Simulation summary

- Co8SiGe3 (Pm-3m): PET-OMat-S (machine-learned potential) volume 13.1 Å³/atom
- K<sub>2</sub>VBr<sub>3</sub>F (Immm), fixed K<sub>2</sub>VCl<sub>3</sub>F cell: MS1 largest spin moment on one atom 2.647 μB
- CuAl<sub>3</sub>P<sub>2</sub>Se<sub>2</sub> (P-4m2), N-on-Se substitution: r2SCAN with HSE06 band edges (remark: further charges may be stable) unpaired electrons (charge 0) 1, unpaired electrons (charge -1) 0.00
- YAg<sub>3</sub>Ga<sub>3</sub> (P2<sub>1</sub>/m): r2SCAN plasma frequency 3.72 eV, rms Fermi velocity 5.49 ×10⁵ m/s, resistivity times mean free path 21.0 ×10⁻¹⁶ Ω m², lowest plasma frequency 2.87 eV, highest plasma frequency 4.23 eV, resistivity times mean free path along best axis 16.8 ×10⁻¹⁶ Ω m²
- ZrW<sub>2</sub>O<sub>8</sub> (P-3m1): r2SCAN0 theoretical band gap 6.10 eV [observed: ZrW2O8 (P213): band gap 4.0 eV]
- Y<sub>3</sub>AuO<sub>6</sub> (P-1), neutral O vacancy defect, O-rich limit: r2SCAN formation energy 2.70 eV
- Mn<sub>2</sub>CoPt<sub>2</sub>Pd<sub>3</sub> (Amm2): PBEsol lattice constant a 3.804 Å, lattice constant b 7.724 Å, lattice constant c 7.558 Å, density 13.14 g/cm³, mean distance to the nearest neighbour 2.638 Å, shortest distance from Pd to its first shell of neighbours 2.616 Å
- Zr<sub>3</sub>Ti<sub>2</sub>Al<sub>3</sub> (C2): EAM (force field) volume 20.0 Å³/atom
- PtO2 (P63mc): Boltzmann equation in r2SCAN+rVV10 share of the lattice thermal conductivity that is tunnelling between modes at 300 K by the Boltzmann equation in r2SCAN 0.03 %, ratio of the best direction's lattice thermal conductivity to the worst's at 300 K by the Boltzmann equation in r2SCAN 83.29, lattice thermal conductivity in its worst direction at 300 K by the Boltzmann equation in r2SCAN 5.32 W/(m K), mean width of the phonons, as a share of their frequency, at 300 K by the Boltzmann equation in r2SCAN 0.17 %, mean lattice thermal conductivity at 300 K by the Boltzmann equation in r2SCAN 297.20 W/(m K), mean lattice thermal conductivity in r2SCAN with dispersion forces at 300 K in grains of 20 nm 20.8 W/(m K)
- TlPbUBr<sub>6</sub> (P-31c): r2SCAN+U energy above hull 29 meV/atom, density 5.19 g/cm³
- AsCl3 (R-3), at 3 GPa: r2SCAN+D3(BJ) lowest optical phonon at the zone centre (negative if imaginary) 71.37 cm⁻¹
- Ca<sub>2</sub>CrSbO<sub>6</sub> (C2/m): r2SCAN magnetic moment 0.30 μB/atom [observed: Ca2CrSbO6 (P21/c): saturation moment per atom 0.236 μB (powder, 5 K, magnetometry)]
- ordered Sc<sub>0.25</sub>Ga<sub>0.25</sub>Al<sub>0.5</sub>N (Cmmm): PBEsol lowest optical phonon at the zone centre (negative if imaginary) 177.4 cm⁻¹
- Ba<sub>3</sub>Ge<sub>6</sub>O<sub>9</sub>N<sub>4</sub> (P3): r2SCAN shifted to the HSE06 gap refractive index at 589 nm (across c) 1.85, refractive index at 589 nm (along c) 1.86
- MoPt2-type VPt<sub>2</sub> (Immm), at a temperature of 300 K: r2SCAN median speed (heat carriers along the best direction) 1.5 km/s, median lifetime (heat carriers along the best direction) 7.9 ps
- Y<sub>2</sub>Mg<sub>3</sub>Pt<sub>4</sub> (P2<sub>1</sub>/c): r2SCAN formation energy -1.03 eV/atom